Computed values

[HSE06] KNbS4 (C2/c, #15): calculated VBM–CBM gap = 1.49 eV
[MS-PBEl] Hf2C3 (Cmcm, #63), constrained to the Hf2B3 lattice: calculated VBM–CBM gap = 0.00 eV
[mBEEF] PbSi4C5 (I-4m2, #119): calculated VBM–CBM gap = 1.28 eV
[HSE06] ordered Cd0.5Zn0.5F2 (I41/a, #88): calculated VBM–CBM gap = 5.89 eV
[r2SCAN+U] YMnFeO5 (Pbam, #55): calculated VBM–CBM gap = 1.39 eV
[HSE06] CaGaSb (Cmcm): calculated VBM–CBM gap = 0.00 eV
[HISS] B-Ta2O5 (C2/c, #15): calculated VBM–CBM gap = 5.51 eV [observed: Ta2O5 (phase not stated): band gap 4.2 eV (300 K)]
[HSEsol] PbAs2Te4 (R-3m, #166): calculated VBM–CBM gap = 0.72 eV
[r2SCAN+rVV10] C12H8FeMoN2O4 (P21/m, #11): calculated VBM–CBM gap = 0.58 eV
[HSE06] PbYIO6 (P-31c, #163): calculated VBM–CBM gap = 3.25 eV
[r2SCAN] GaAlN2 (P4/mmm), at 6 GPa: calculated VBM–CBM gap = 1.86 eV
[HSE06] ZnSeO4 (Pnma, #62): calculated VBM–CBM gap = 4.50 eV
[HSE06] Cs2TlCl3 (Immm, #71), biaxial ε_∥ = +1.5%, (001) plane: calculated VBM–CBM gap = 4.99 eV
[DD-r2SCANH with spin-orbit coupling] ZnAlON (Pca21): calculated VBM–CBM gap = 4.63 eV
[HSE06] Pr2AlNiO6 (R-3, #148) (remark: doubtful: the run may have ended in a false, metastable or unconverged electronic or spin state): calculated VBM–CBM gap = 0.00 eV
[r2SCAN+rVV10] Rb2AgCrSe4 (Fddd, #70): calculated VBM–CBM gap = 0.00 eV
[DSH] normal spinel MgAl2O4, -0.75% [111] uniaxial strain: calculated VBM–CBM gap = 9.04 eV
[r2SCAN] TaMn2Pt9 (P4/mmm, #123): calculated VBM–CBM gap = 0.00 eV
[r2SCAN] ordered Ga0.2Al0.8N (Immm, #71), at a pressure of 3 GPa: calculated VBM–CBM gap = 3.88 eV
[HSE06] Cu2Fe3Sb(PO4)6 (P1, #1): calculated VBM–CBM gap = 2.87 eV
[r2SCAN+rVV10] MgHg4Se5 (I-4m2): calculated VBM–CBM gap = 0.00 eV
[r2SCAN+U] CaCrP2O7 (P21/c, #14): calculated VBM–CBM gap = 1.97 eV
[HSE06] PdTi4S8 (F-43m): calculated VBM–CBM gap = 0.00 eV
[PBE] K2Ce(PO4)2 (I41/amd, #141): calculated VBM–CBM gap = 1.44 eV [observed: K2Ce(PO4)2 (P21/c): band gap 2.46 eV (optical absorption)]